Simulation summary

MS-PBEl predicts that VIr2Ga (space group Fm-3m) has a V/N of 14.0 Å3/atom.

Experiment gives C4H4GaI3N2 (P-1) a volume of 19.56 Å³/atom (123 K, diffraction). PET-MAD-S 1.6+D3(BJ) (machine-learned potential) gives C4H4GaI3N2 (space group P-1) a V/N of 19.4 Å3/atom.

r2SCAN predicts that MnIr4CuGa2 (space group P4/mmm) has a V/N of 13.5 Å3/atom.

r2SCAN+rVV10 predicts that Al2Te2Se (space group Imm2) has a V/N of 29.8 Å3/atom.